| formula | space group | case | functional | remark | theoretical energy band gap [eV] | experiment |
|---|---|---|---|---|---|---|
| Cl2 F12 Mg3 Zr2 | C2/m | - | hybrid DFT (HSE06) | - | 5.79 | - |
| CsInO2 | P4/nmm | - | DFT (r2SCAN) | - | 1.37 | - |
| O7 Sb1 Sm3 | Amm2 | - | hybrid DFT (HSE06) | 4f levels left out | 4.79 | - |
| CmW4C4 | I4/m | - | DFT (r2SCAN) | - | 0.00 | - |
| IrAl6 | I4/mmm | - | DFT-PBEsol | - | 0.00 | - |
| monoclinic NiP2 | C2/c | - | DFT (r2SCAN) | - | 0.49 | band gap 0.5 eV (monoclinic, polycrystal, thermal gap, extrapolated to 0 K, resistivity versus temperature) |
| Heusler Co2FeSi | - | - | DFT (r2SCAN) | - | 0.00 | - |
| Ba1 Bi7 Te2 | R-3m | - | r2SCAN+rVV10 | - | 0.00 | - |
| monoclinic NaSbS2 | C2/c | - | DD-r2SCANH with spin-orbit coupling | - | 1.79 | band gap 1.73 eV (monoclinic, powder, 300 K, UV-Vis diffuse reflectance) |
| corundum-type In2O3 | R-3c | (0001) surface, 4.9 Å film | r2SCAN+rVV10 | - | 1.61 | bulk In2O3 (corundum type, R-3c): band gap 3.0 eV (approximate) |
| cubic BN | - | +3.6% uniaxial strain along [001] | GW (G0W0@PBE) | - | 5.64 | unstrained BN (zincblende, F-43m): band gap 6.4 eV (300 K, indirect) |
| Mo2W2S4Se3Te | Pm | 1 + 1 superlattice | rev-vdW-DF2 | - | 0.76 | - |
| ordered In0.5Al0.5P | P-4m2 | -3.6% uniaxial strain along [100] | GW (G0W0@LDA) | - | 1.97 | In0.5Al0.5P (alloy, F-43m): smallest direct gap 2.61 eV (film, 6e+17 carriers per cm³, p-type cladding layer in laser structure, photoreflectance) |
| Si1 Ta3 Te6 | Pc | - | r2SCAN+rVV10 | - | 0.00 | - |
| I4 Si1 Sr4 | C2/m | start: r²SCAN | GW (G0W0@r2SCAN) | - | 1.44 | - |
| α-AlF3 | R-3c | +3% biaxial strain in the (0001) plane | PBEsol+D3 | - | 7.47 | unstrained AlF3 (R-3c): band gap 11.0 eV (approximate value) |
| AuGa2 | Fm-3m | +3% uniaxial strain along [001] | DFT-PBE | - | 0.00 | unstrained AuGa2 (CaF2 type, Fm-3m): band gap 0 eV (a metal, no gap) |
| Li1 O4 Rb2 V1 | Cmc21 | - | DFT (r2SCAN) | - | 4.39 | optical gap 3.8 eV (at an unstated temperature, by diffuse reflectance, on a polycrystalline sample) |
| HfSi2 | Fddd | - | DFT-PBEsol | - | 0.00 | HfSi2 (Cmcm): band gap 0 eV (metallic, no gap) |
| Hf1 O2 | Pnma | - | hybrid DFT (HSE06) | - | 6.27 | Hf1 O2 (amorphous): band gap 5.7 eV (electron energy loss spectroscopy) |
| Co1 Fe2 Ni1(001) | Cmcm | 4.1 Å film | DFT-PBE | - | 0.00 | - |
| Ti2Pt2GeSi | P-4m2 | +4.5% shear strain between [001] and [110] | GW (G0W0@PBEsol) | - | 1.06 | - |
| Sr3Sn4Se7 | P1 | - | hybrid DFT (HSE06) | - | 1.18 | - |
| rock salt NaBr | Fm-3m | +2% biaxial strain in the (111) plane | HSE06@PBE | - | 5.13 | unstrained NaBr (NaCl structure, Fm-3m): band gap 7.5 eV |
| CaF2 | Fm-3m | - | r2SCAN+rVV10 | - | 7.88 | band gap 12.0 eV (298 K) |
| In1 Li1 O6 Te2 | P3 | - | DFT (r2SCAN) | - | 4.15 | - |
| GeSSe | P3m1 | -1% uniaxial strain along [0001] | PBE+D3(BJ) | - | 0.00 | - |
| Be3 C3 Mg1 Si1 | P21/m | start: r²SCAN | GW (G0W0@r2SCAN) | - | 2.73 | - |
| Al1 As2 B1 | P-4m2 | +0.5% uniaxial strain along [100] | PW91 | - | 0.62 | - |
| ordered Sr0.5Ca0.5I2 | P2/m | - | hybrid DFT (HSE06) | - | 4.51 | - |
| B4CS4 | I-4 | - | DFT (r2SCAN) | - | 2.21 | - |
| Pd7 Rh6 Th4 | Im-3m | - | DFT (r2SCAN) | - | 0.00 | - |